DFT-r2SCAN run on Mn6NbZr5 (Immm, No. 71) finished: energy above the convex hull = 108 meV atom⁻¹, cohesive energy (E_coh) = 4.54 eV atom⁻¹, density of states at the Fermi level = 0.84 per eV per atom, unrenormalized Sommerfeld coefficient γ_0 = 23.9 mJ/(mol K²), D_calc = 6.57 g/cm³
DFT-r2SCAN run on Mn4MgP2 (Cmmm, No. 65) finished: energy above the convex hull = 175 meV atom⁻¹, cohesive energy (E_coh) = 3.39 eV atom⁻¹, density of states at the Fermi level = 0.28 per eV per atom, unrenormalized Sommerfeld coefficient γ_0 = 4.69 mJ/(mol K²), D_calc = 4.88 g/cm³
DFT-r2SCAN run on CrZn4Se5 (Cm, No. 8) finished: energy above the convex hull = 74 meV atom⁻¹, cohesive energy (E_coh) = 2.95 eV atom⁻¹, density of states at the Fermi level = 0.27 per eV per atom, unrenormalized Sommerfeld coefficient γ_0 = 6.4 mJ/(mol K²), D_calc = 5.10 g/cm³
DFT-r2SCAN run on La3CoSn (P-1) finished: energy above the convex hull = 67 meV atom⁻¹, cohesive energy (E_coh) = 4.38 eV atom⁻¹, density of states at the Fermi level = 0.81 per eV per atom, unrenormalized Sommerfeld coefficient γ_0 = 9.50 mJ/(mol K²), D_calc = 6.82 g/cm³, formation enthalpy with spin-orbit coupling = -0.423 eV atom⁻¹
r²SCAN+U+rVV10 run on CrNiCl6 (P-31m, No. 162) finished: energy above the convex hull = 123 meV atom⁻¹, density of states at the Fermi level = 0.55 per eV per atom, unrenormalized Sommerfeld coefficient γ_0 = 10.32 mJ/(mol K²), D_calc = 3.01 g/cm³
r²SCAN+rVV10 run on BiY5Se4 (C2/m, No. 12) finished: energy above the convex hull = 22 meV atom⁻¹, cohesive energy (E_coh) = 5.35 eV atom⁻¹, density of states at the Fermi level = 0.48 per eV per atom, unrenormalized Sommerfeld coefficient γ_0 = 11.3 mJ/(mol K²), D_calc = 6.42 g/cm³, formation enthalpy with spin-orbit coupling = -1.834 eV atom⁻¹
DFT-r2SCAN run on Pd6La2P3 (P-62m, No. 189) finished: energy above the convex hull = 25 meV atom⁻¹, cohesive energy (E_coh) = 4.88 eV atom⁻¹, density of states at the Fermi level = 0.37 per eV per atom, unrenormalized Sommerfeld coefficient γ_0 = 9.6 mJ/(mol K²), D_calc = 8.39 g/cm³
DFT-r2SCAN run on Bi3Zr4 (I-43d, No. 220) finished: energy above the convex hull = 46 meV atom⁻¹, cohesive energy (E_coh) = 4.65 eV atom⁻¹, density of states at the Fermi level = 0.75 per eV per atom, unrenormalized Sommerfeld coefficient γ_0 = 12.32 mJ/(mol K²), D_calc = 9.59 g/cm³, formation enthalpy with spin-orbit coupling = -0.387 eV atom⁻¹
DFT-r2SCAN run on InPd4Ca2Ge3 (P-4m2, No. 115) finished: energy above the convex hull = 39 meV atom⁻¹, cohesive energy (E_coh) = 4.16 eV atom⁻¹, density of states at the Fermi level = 0.45 per eV per atom, unrenormalized Sommerfeld coefficient γ_0 = 10.7 mJ/(mol K²), D_calc = 7.15 g/cm³
DFT-r2SCAN run on thiospinel CuTi2S4 (Fd-3m) finished: energy above the convex hull = 0.0 meV atom⁻¹, cohesive energy (E_coh) = 4.94 eV atom⁻¹, density of states at the Fermi level = 0.46 per eV per atom, unrenormalized Sommerfeld coefficient γ_0 = 7.56 mJ/(mol K²), D_calc = 3.84 g/cm³; vs measured: Sommerfeld coefficient 23.87 mJ/(mol K²) (below 10 K, by relaxation calorimetry, on a polycrystal)
DFT-r2SCAN run on Al6ScLa (P-6m2, No. 187) finished: energy above the convex hull = 99 meV atom⁻¹, cohesive energy (E_coh) = 4.07 eV atom⁻¹, density of states at the Fermi level = 0.38 per eV per atom, unrenormalized Sommerfeld coefficient γ_0 = 7.28 mJ/(mol K²), D_calc = 3.61 g/cm³
DFT-r2SCAN run on Ru5NiY6 (Immm, No. 71) finished: energy above the convex hull = 22 meV atom⁻¹, cohesive energy (E_coh) = 5.39 eV atom⁻¹, density of states at the Fermi level = 0.53 per eV per atom, unrenormalized Sommerfeld coefficient γ_0 = 15.1 mJ/(mol K²), D_calc = 7.80 g/cm³